DFT results

| compound | space group | system | functional | result | lab value |
|---|---|---|---|---|---|
| Ru₂Sr₂Si₂C | C2/m, #12 | - | r2SCAN | principal component of the electric field gradient at the strontium site -1.61 ×10²¹ V/m²; EFG asymmetry parameter η at the Sr site 0.13; magnitude of the Sr quadrupole coupling constant 11.8 MHz; highest pure quadrupole resonance frequency of strontium 1.97 MHz; principal component of the electric field gradient at the ruthenium site -1.75 ×10²¹ V/m²; EFG asymmetry parameter η at the Ru site 0.90 | - |
| Sc4PtSnO | Cmcm | 119Sn Mössbauer spectrum | r2SCAN | Sn Mössbauer isomer shift with respect to CaSnO₃ or SnO₂ 1.80 mm/s; ΔEQ(Sn) 0.34 mm/s; principal component of the electric field gradient at the tin site -4.08 ×10²¹ V/m²; EFG asymmetry parameter η at the Sn site 0.16 | - |
| SiS₃ | P2₁/m, #11 | pressurized to 1.5 GPa | LDA | average volume per atom 16.5 Å^3/atom | - |
| yttrium pyrogermanate (Y₂Ge₂O₇) | C2/m, #12 | (001) in-plane biaxial strain of +2% | CHGNet 0.3.0+D3(BJ) (machine-learned potential) | average volume per atom 14.5 Å^3/atom | unstrained Y2Ge2O7 (P43212): volume 13.01 Å³/atom (295 K, diffraction) |